Simulation summary

formula & symmetry & system & theory & remark & result & measured \\
\hline
V4CoAg & P4/mmm, no. 123 & - & SevenNet-l3i5 (machine-learned potential) & - & atomic volume 13.5 Å³ per atom & - \\
V2WSi2 & P4/mbm, no. 127 & - & DFT (r2SCAN) & - & real relative permittivity (n² − k²) at 633 nm 0.90; imaginary permittivity ε″ at 633 nm 19 & - \\
amorphous gallium-oxygen (40 at.% Ga and 60 at.% O) & - & substitutional P impurity at the O site (P_O), averaged over sites & DFT (r2SCAN) & the same calculation in HSE06 failed its lab check; a learned potential made the glass & charge-state transition level (+1/0) referenced to the VBM 2.35 eV; charge-state transition level (0/-1) referenced to the VBM 1.59 eV; charge-state transition level (+1/-1) referenced to the VBM 1.97 eV & - \\
In3Al2N2P3 & R3m & -1.2% uniaxial strain along [1-100] & PET-OMAD-S (machine-learned potential) & without LO-TO splitting & highest Γ-point phonon frequency 690 cm-1 & - \\
Ca2La2CuTi3O12 & P4/mmm, no. 123 & - & r2SCAN+U & - & atomic volume 12.4 Å³ per atom & - \\
PtAuZn6 & R-3m, no. 166 & - & DFT (r2SCAN) & - & average net Bader charge per Pt atom -1.18 e; average net Bader charge per Au atom -0.99 e; average net Bader charge per Zn atom 0.36 e & - \\
Rb3Er3PaS8 & R-3m, no. 166 & - & r2SCAN+rVV10 & 4f levels left out & energy above the hull (EAH) 11 meV atom⁻¹; crystallographic density Dx 4.87 g/cc; non-4f contribution to the total magnetic moment 0.00 μB per formula unit; formation enthalpy with spin-orbit coupling -2.110 eV atom⁻¹ & - \\
SbAsSe4 & P2_1/c, no. 14 & - & r2SCAN+rVV10 & - & atomic volume 26.5 Å³ per atom & - \\
Y2In4O9 & Cm, no. 8 & -1% (001) biaxial strain & hybrid DFT (HSE06) & - & computed Eg^dir 3.225 eV & - \\
CdP2 & I4_122, no. 98 & temperature: 300 K & DFT (r2SCAN) & - & lattice contribution to the thermal conductivity parallel to a 4.3 W m-1 K-1; lattice thermal conductivity along the b axis 4.3 W m-1 K-1; κph ∥ c 7.0 W m-1 K-1 & CdP2 (P43212): thermal conductivity 15 W/(m K) (single crystal, 300 K) \\
GaSb3STe5 & R3m & at 2 GPa & rVV10 & - & lowest optical-branch frequency at the BZ center (negative for an imaginary mode) 23.46 cm-1 & - \\
Tl2SrUBr8 & P-1 & - & hybrid DFT (HSE06) & - & largest absolute integrated magnetization in any U atomic sphere 1.94 μB & - \\
amorphous yttrium-oxygen (40 at.% Y and 60 at.% O) & - & substitutional C impurity at the Y site (C_Y), averaged over sites & DFT (r2SCAN) & the same calculation in HSE06 failed its lab check; a learned potential made the glass & charge-state transition level (+1/0) referenced to the VBM 3.52 eV; charge-state transition level (0/-1) referenced to the VBM 1.63 eV; charge-state transition level (+1/-1) referenced to the VBM 2.58 eV & - \\
BaFe(CO3)2 & P-1, no. 2 & - & r2SCAN+U & - & B0 74 GPa & - \\
CrBr2F2 & Cmmm, no. 65 & - & r2SCAN+U+rVV10 & - & atomic volume 19.5 Å³ per atom & - \\
KSnIO6 & P312 & - & DFT (r2SCAN) & - & average volume of potassium atoms by Bader partitioning 20.8 Å³; average volume of tin atoms by Bader partitioning 10.4 Å³; average volume of iodine atoms by Bader partitioning 8.6 Å³; average volume of oxygen atoms by Bader partitioning 16.6 Å³ & - \\
InP (110) [F-43m] covered by Sn (100) [I4_1/amd] & - & - & r2SCAN+rVV10 & this method failed a lab check: work of separation & work of separation per unit area 0.79 J/m2 & - \\
CaBe2N2 & I4/mcm, no. 140 & - & DFT (r2SCAN) & - & E_f -1.27 eV atom⁻¹ & - \\
post-perovskite MgGeO3 & Cmcm & at 300 K & DFT (r2SCAN) & - & cubic anharmonic force as a percentage of the harmonic force at classical thermal displacements 12; 100 × τ_4ph⁻¹/τ_total⁻¹ for heat-carrying modes 23; percentage of lattice thermal conductivity from wave-like tunnelling 12 & - \\
Tl2BaTiS4 & Pmn2_1, no. 31 & - & r2SCAN+rVV10 & - & atomic volume 30.6 Å³ per atom & - \\
ScFe3Ge2 & P6/mmm & - & DFT (r2SCAN) & - & maximum sphere-projected spin moment 2.45 μB & - \\
Au3Cu2In & Cmmm & - & DFT (r2SCAN) & - & E_f -0.08 eV atom⁻¹ & - \\
AlGa3P4 & P3m1, no. 156 & - & DFT (r2SCAN) & - & lowest optical-branch frequency at the BZ center (negative for an imaginary mode) 68.02 cm-1 & - \\
AgAu5Se3 & C2/m, no. 12 & - & r2SCAN+rVV10 & - & magnetization M 0.00 μB per atom & - \\
ferroelectric LiTaO3 & - & - & revPBE & - & vL 5.42 km/s; transverse sound speed cT 3.24 km/s; Debye temperature 478 K & longitudinal speed of sound 6.16 km/s, transverse speed of sound 3.514 km/s (trigonal, 298 K, Hill average of single-crystal elastic constants), Debye temperature 452 K (single crystal, diffraction) \\
quartz-type BAsO4 & P3121 & F on O's site, site 6c at 0.08 0.69 0.78, in the growth that favours it most & r2SCAN with HSE06 band edges & - & E_f(q = +1, EF = E_VBM) -2.01 eV; E_f(q = 0, EF = E_VBM) 2.07 eV; E_f(q = -1, EF = E_VBM) 5.75 eV & - \\
PH4Br & P4/nmm, no. 129 & - & r2SCAN+rVV10 & - & me* (DOS) 0.75 m_0; Nc at 300 K 1.6e+19 per cm³; energy distance from the lowest conduction band to the next 0.00 eV; hole effective mass mh* 2.4 m_0; mh* (DOS) 4.3 m_0; effective density of states in the valence band at 300 K 2.2e+20 per cm³ & - \\
Cmmm Ta5B6(010) on R-3m NiBr2(0001) & - & - & r2SCAN+rVV10 & - & closest atomic contact across the interface 3.01 Å & - \\
Nb2Te6I & P2_1/c, no. 14 & - & r2SCAN+rVV10 & - & number of electrons in occupied 5p states per I atom 5.3; centre of gravity of the occupied I 5p states with respect to the top of the valence band -2.53 eV & - \\
Fm-3m Cu(100) on P4/mmm TiAlN2(001) [rock salt (100)] & - & - & r2SCAN+rVV10 & - & work of separation per unit area 2.17 J/m2; closest atomic contact across the interface 2.15 Å; CPD 2.89 eV & - \\
HoSbO4 & P2_1/c, no. 14 & - & DFT (r2SCAN) & 4f levels left out & energy above the hull (EAH) 0.0 meV atom⁻¹; crystallographic density Dx 7.87 g/cc; formation enthalpy with spin-orbit coupling -2.646 eV atom⁻¹ & - \\
KCuPO4 & Cmce, no. 64 & - & DFT (r2SCAN) & - & vibrational free energy at 50 K 78 meV atom⁻¹; vibrational free energy at 100 K 76 meV atom⁻¹; vibrational free energy at 200 K 65 meV atom⁻¹; vibrational free energy at 298 K 47 meV atom⁻¹; vibrational free energy at 600 K -41 meV atom⁻¹; vibrational free energy at 1000 K -212 meV atom⁻¹ & - \\